First-principles data

[DFT-PBE] CoFe2, film, in (010) orientation,, about 8 Å thick ({110} on the underlying cubic axes), with Mn for the outermost Fe: density of states within about 0.2 eV of the Fermi energy = 1.112 states/eV per atom, DOS spin polarization near EF = -17.77 %, maximum local spin moment = 3.342 μ_B
[r2SCAN+SOC] IrRuWTi [P4mm, no. 99]: density of states within about 0.2 eV of the Fermi energy = 0.862 states/eV per atom, average vF = 2.908 10⁵ m/s
[RPBE] alpha-Ti [P63/mmc], at 9 GPa: density of states within about 0.2 eV of the Fermi energy = 1.033 states/eV per atom, average vF = 2.655 10⁵ m/s, direction-averaged ωp = 3.964 eV, in-plane Drude plasma frequency = 3.913 eV, c-axis Drude plasma frequency = 4.064 eV, orientation-averaged ρλ product = 11.34 10⁻¹⁶ Ω m² [measured: Ti (P63/mmc) at ambient pressure: plasma energy = 2.52 eV (Drude fit by eye to infrared optical constants)]
[PBE+rVV10L] AgAl [R-3m, no. 166]: density of states within about 0.2 eV of the Fermi energy = 0.354 states/eV per atom, average vF = 9.579 10⁵ m/s
[PW91] Al6WNb [Cmmm, no. 65]: density of states within about 0.2 eV of the Fermi energy = 0.377 states/eV per atom
[DFT-PBE] Sc2Ni3S2 [R-3m, no. 166]: density of states within about 0.2 eV of the Fermi energy = 0.473 states/eV per atom
[DFT-PBEsol] dizirconium silicide [I4/mcm, no. 140]: density of states within about 0.2 eV of the Fermi energy = 0.506 states/eV per atom, direction-averaged ωp = 3.537 eV, in-plane Drude plasma frequency = 2.857 eV, c-axis Drude plasma frequency = 4.604 eV, orientation-averaged ρλ product = 18.82 10⁻¹⁶ Ω m², ab-plane ρ × λ = 26.08 10⁻¹⁶ Ω m²
[AM05] L12 trinickel silicide, at 6 GPa (remark: doubtful): density of states within about 0.2 eV of the Fermi energy = 0.438 states/eV per atom
[DFT-PBEsol] Ag2SrGe2 [I4/mmm, no. 139]: density of states within about 0.2 eV of the Fermi energy = 0.301 states/eV per atom, Voigt–Reuss–Hill shear modulus = 36.69 GPa, polycrystalline Young's modulus (Hill) = 94.25 GPa, elastic modulus C11 = 127.9 GPa, elastic modulus C12 = 24.22 GPa, elastic modulus C13 = 58.04 GPa
[DFT-r2SCAN] Hf2Pd [I4/mmm], +1% biaxial strain in the (001) plane: density of states within about 0.2 eV of the Fermi energy = 0.567 states/eV per atom, average vF = 5.085 10⁵ m/s, direction-averaged ωp = 4.740 eV, in-plane Drude plasma frequency = 4.843 eV, c-axis Drude plasma frequency = 4.527 eV, orientation-averaged ρλ product = 12.33 10⁻¹⁶ Ω m²
[DFT-PBE] BaSn5 [P6/mmm]: density of states within about 0.2 eV of the Fermi energy = 0.485 states/eV per atom
[DFT-r2SCAN] AgZr2 [I4/mmm, no. 139], +1.5% biaxial strain in the (001) plane: density of states within about 0.2 eV of the Fermi energy = 0.511 states/eV per atom, average vF = 4.187 10⁵ m/s, direction-averaged ωp = 3.554 eV, in-plane Drude plasma frequency = 3.532 eV, c-axis Drude plasma frequency = 3.598 eV, orientation-averaged ρλ product = 19.78 10⁻¹⁶ Ω m²
[DFT-PBE] epsilon-Ti2N [P42/mnm], +2.4% uniaxial strain along [110], other dimensions held: density of states within about 0.2 eV of the Fermi energy = 0.491 states/eV per atom
[PBE+rVV10L] VWSi [F-43m]: density of states within about 0.2 eV of the Fermi energy = 0.811 states/eV per atom, average vF = 3.203 10⁵ m/s, DOS spin polarization near EF = -10.00 %, maximum local spin moment = 1.040 μ_B
[DFT-PBEsol] ThCr2Si2-type Co2LaSi2: density of states within about 0.2 eV of the Fermi energy = 0.779 states/eV per atom, Voigt–Reuss–Hill shear modulus = 79.30 GPa, polycrystalline Young's modulus (Hill) = 198.2 GPa, elastic modulus C11 = 239.7 GPa, elastic modulus C12 = 84.25 GPa, elastic modulus C13 = 100.8 GPa
[DFT-PBE] hexagonal ReB2 [P63/mmc], +1% uniaxial strain along [0001], other dimensions held: density of states within about 0.2 eV of the Fermi energy = 0.226 states/eV per atom, E_strain = 2.855 meV per atom, axial stress under uniaxial loading (tensile positive) = 9.812 GPa